DFT results

## GaPt₂ScCa (I4̄m2, #119)
r²SCAN results
Sc quadrupolar coupling constant C_Q (absolute value): 11.0 MHz
highest nuclear quadrupole resonance frequency of scandium: 2.35 MHz
electric field gradient V_zz at Ga: 2.75 ×10²¹ V/m²
asymmetry parameter of the electric field gradient at Ga: 0.00
Ga quadrupolar coupling constant C_Q (absolute value): 11.4 MHz
highest nuclear quadrupole resonance frequency of gallium: 5.69 MHz

## Cu3Au-type Pt₃V
DFT-LDA results
remark: doubtful: the run may have ended in a false, metastable or unconverged electronic or spin state
near-Fermi-level density of states (DOS, window half-width ≈ 0.2 eV): 1.853 states/eV per atom
Fermi-surface average of v_F: 1.843 10⁵ m/s
max. atomic spin moment m_s: 0.001 μB
measured: Pt3V (phase not stated): ordered moment = 1 μB (for V, 1.7 K, atomically ordered)

## InTi₆Ge (P6̄m2, #187)
r²SCAN results
near-Fermi-level density of states (DOS, window half-width ≈ 0.2 eV): 0.738 states/eV per atom

## AcKCl₄ (P4/mmm, #123)
GGA-PBEsol results
static k value: 7.7

## AlRuLa (Pnma, #62)
r²SCAN results
Ru quadrupolar coupling constant C_Q (absolute value): 87.5 MHz
highest nuclear quadrupole resonance frequency of ruthenium: 26.2 MHz
electric field gradient V_zz at Al: -0.88 ×10²¹ V/m²
asymmetry parameter of the electric field gradient at Al: 0.96
Al quadrupolar coupling constant C_Q (absolute value): 3.10 MHz
highest nuclear quadrupole resonance frequency of aluminum: 0.826 MHz

## rock salt tantalum carbide
PBEsol + SOC results
temperature coefficient of resistivity at 300 K: 0.40 % per K
electrical resistivity at 77 K: 2.3 uOhm cm
resistivity of a 8 nm nanowire along the most favorable of the three axes at 300 K: 20 uOhm cm
electronic mean free path λ at T = 300 K weighted by contribution to the current: 4.6 nm
Drude scattering time τ at 300 K: 4.7 fs
Wiedemann–Franz estimate of κ_e at T = 300 K: 48 W m-1 K-1

## SnBa₃Ge₂O₈ (P3̄m1, #164)
r²SCAN results
remark: has imaginary modes
minimum phonon frequency (negative if imaginary): -106 cm^-1
phonon cutoff frequency: 867 cm^-1
frequency of the uppermost LO branch as q → 0: 867 cm^-1

## CaSi₂Sb (P2₁, #4)
r²SCAN results
volumetric mass density: 3.52 g/cm^3
E_compound − E_competing phases: 296 meV per atom
E_coh: 3.74 eV atom⁻¹
density of states at the Fermi level: 0.03 per eV per atom

## CdSiAsP (I2₁2₁2₁, #24), free holes
r2SCAN + SOC results
maximum power factor per unit relaxation time (PF/τ) at 300 K: 20 ×10¹⁰ W/(m K² s)
maximum power factor per unit relaxation time (PF/τ) at 600 K: 49 ×10¹⁰ W/(m K² s)
maximum power factor per unit relaxation time (PF/τ) at 900 K: 67 ×10¹⁰ W/(m K² s)

## 4Hc-tantalum diselenide, Si_Se center (site 2 of 4), 12.5% Si doping
r2SCAN+rVV10 results
avg. dopant–NN distance (3 neighbors): 2.513 Å
atomic volume change ΔΩ/Ω_0: -4.087 %

## wurtzite AlAs (P63mc)
r2SCAN+rVV10 results
cell volume per atom: 22.7 Å3/atom
measured: AlAs (F-43m): volume = 22.67 Å³/atom (diffraction)

## 2H-AgGaO2 (P63/mmc)
r2SCAN + SOC results
remark: The undoped crystal's own electrons and holes change the coefficient by 10 μV/K or more up to 10¹⁸ per cm³ at 900 K, and the second set's often at heavier doping and lower temperature too. Those values hang on the gap, and on giving electrons and holes the same relaxation time. r2SCAN usually makes a gap too narrow. HSE06 gives these bands a gap of 2.05 eV
undoped thermopower S at 900 K with relaxation time inversely proportional to the DOS: -592 μV/K

## YLa₂Se₃ (Fddd, #70)
r2SCAN+rVV10 results
cell volume per atom: 26.6 Å3/atom

## V2CrFe (P4/mmm)
r2SCAN + SOC results
m_orb(V) for M ∥ c: -0.021 μB
orbital moment μ_L of V for spins parallel to the a axis: -0.022 μB

## GaSr₂Si (P2₁/m, #11)
r²SCAN results
electric field gradient V_zz at Ga: -1.57 ×10²¹ V/m²
asymmetry parameter of the electric field gradient at Ga: 0.86
Ga quadrupolar coupling constant C_Q (absolute value): 6.50 MHz
highest nuclear quadrupole resonance frequency of gallium: 3.63 MHz
electric field gradient V_zz at Si: 0.94 ×10²¹ V/m²
asymmetry parameter of the electric field gradient at Si: 0.40

## rubidium germanide (I4₁/acd, #142)
r2SCAN shifted to the HSE06 gap results
calculated optical absorption onset relative to E_g: 0.30 eV
direct absorption onset at α = 10 μm⁻¹: 2.03 eV
absorption coefficient at 589 nm from direct transitions: 15 per μm
ideal PCE at 0.5 μm absorber thickness (direct transitions only): 21.7 %

## MnLiCs₂O₄ (Cmc2₁, #36)
r2SCAN+U results
spacing between the uppermost valence band and the next one of like spin: 0.10 eV

## ScAmB₂O₆ (R3̄, #148)
r²SCAN results
number of 2p electrons per boron atom in filled states: 1.0
mean energy of the filled boron 2p states measured from the valence band edge: -6.17 eV
number of 2p electrons per oxygen atom in filled states: 4.9
mean energy of the filled oxygen 2p states measured from the valence band edge: -4.48 eV

## Pt₄AcCe₂ (Immm, #71)
r²SCAN results
worst-axis resistivity scaling figure of merit ρ_0 × λ: 22.1 ×10⁻¹⁶ Ω m²

## Au2Ga3Al (C2221), (210) surface
r²SCAN results
specific surface energy: 0.94 J m-2

## GaLuO₃ (R32, #155)
GGA-PBEsol results
cell volume per atom: 11.6 Å3/atom

## InPd₂La₂ (P4/mbm, #127)
r²SCAN results
energy below which phonons contribute half of the electrical resistivity at 77 K: 8.4 meV

## PbZrO3 (P4mm)
r²SCAN results
remark: has imaginary modes
minimum phonon frequency (negative if imaginary): -77 cm^-1
phonon cutoff frequency: 806 cm^-1
frequency of the uppermost LO branch as q → 0: 700 cm^-1

## SnMnTlBr₆ (P312, #149)
r2SCAN+U+rVV10 shifted to the HSE06 gap results
calculated optical absorption onset relative to E_g: 0.09 eV
direct absorption onset at α = 10 μm⁻¹: 0.90 eV
absorption coefficient at 589 nm from direct transitions: 1.5 per μm
ideal PCE at 0.5 μm absorber thickness (direct transitions only): 10.7 %